Measured properties

- RbNiF3 (P63/mmc, Z = 6, diffraction): cell volume (measured) 422.6 Å³
- K2Al2Sb2O7 (P-3m1, Z = 1, 293 K, diffraction): cell volume (measured) 221 Å³
- CaP2O6 (Cc, Z = 16, 273 K, diffraction): cell volume (measured) 1841 Å³
- Cs2TiCu2Se4 (P42/mcm, Z = 2, 153 K, diffraction): cell volume (measured) 487.5 Å³
- ThCu2P2 (P-3m1, Z = 1, diffraction): cell volume (measured) 90.9 Å³
- ThC2 (C2/c, 12 atoms per cell, diffraction): cell volume (measured) 176.2 Å³
- ScFe4Si2 (ZrFe4Si2 type, P42/mnm, 14 atoms per cell, X-ray diffraction): cell volume (measured) 183.2 Å³
- EuRh2Si2 (I4/mmm, 10 atoms per cell, 300 K, synchrotron powder diffraction): cell volume (measured) 171.1 Å³
- NaCl (Fm-3m, Z = 4, diffraction): cell volume (measured) 179.5 Å³
- CuSb2Ti5 (I4/mcm, Z = 4, powder, X-ray Rietveld refinement): cell volume (measured) 575.8 Å³
- MgCNi3 (cubic anti-perovskite, Pm-3m, 5 atoms per cell): cell volume (measured) 55.39 Å³
- YTe (NaCl type, Fm-3m, Z = 4, 298 K): cell volume (measured) 226.8 Å³
- CsF (rock-salt, Fm-3m, 8 atoms per cell): cell volume (measured) 216 Å³
- Ni2ScSbO6 (R3, hexagonal axes, Z = 3, powder, 20 K, synchrotron X-ray diffraction): cell volume (measured) 323.4 Å³
- La (double hcp, P63/mmc, 4 atoms per cell, 298 K): cell volume (measured) 149.7 Å³
- PtBe12 (ThMn12 type, I4/mmm, Z = 2): cell volume (measured) 222.7 Å³
- C5H6O2N2 (Ibam, Z = 8, 123 K, diffraction): cell volume (measured) 1081 Å³
- C15H17 (P-1, Z = 2, 293 K, diffraction): cell volume (measured) 591.7 Å³
- KMgP (P4/nmm, 6 atoms per cell): cell volume (measured) 149.1 Å³
- Sr3Ge2N2 (P21/m, Z = 2, diffraction): cell volume (measured) 312.8 Å³
- LaAlO3 (rhombohedral perovskite, R-3c, hexagonal axes, Z = 6, 298 K): cell volume (measured) 326.2 Å³
- Rb2O (Fm-3m, Z = 4, diffraction): cell volume (measured) 306.2 Å³
- TbCo2Ge2 (ThCr2Si2 type, I4/mmm, Z = 2, powder, X-ray diffraction): cell volume (measured) 159.2 Å³
- Ti2O3 (corundum, R-3c, hexagonal axes, Z = 6, 298 K): cell volume (measured) 313.2 Å³
- KTaO3 (cubic perovskite, Pm-3m, Z = 1): cell volume (measured) 63.52 Å³
- Ag3AsS3 (R3c, hexagonal axes, Z = 6, 299 K, powder XRD): cell volume (measured) 880.9 Å³
- CoRuFeGe (F-43m, 16 atoms per cell, powder X-ray diffraction): cell volume (measured) 202.3 Å³
- HfAu2 (MoSi2 type, I4/mmm, Z = 2): cell volume (measured) 107.8 Å³
- Tl (A2, Im-3m, 2 atoms per cell, phase stable above 230 C): cell volume (measured) 57.96 Å³
- Ir (fcc, Fm-3m, 4 atoms per cell, 293 K): cell volume (measured) 56.23 Å³
- Cs2RbPdF6 (tetragonal distorted elpasolite, I4/mmm, 20 atoms per cell): cell volume (measured) 393.2 Å³
- Sm (β, hcp, P63/mmc, 2 atoms per cell, phase stable above 734 C): cell volume (measured) 67.92 Å³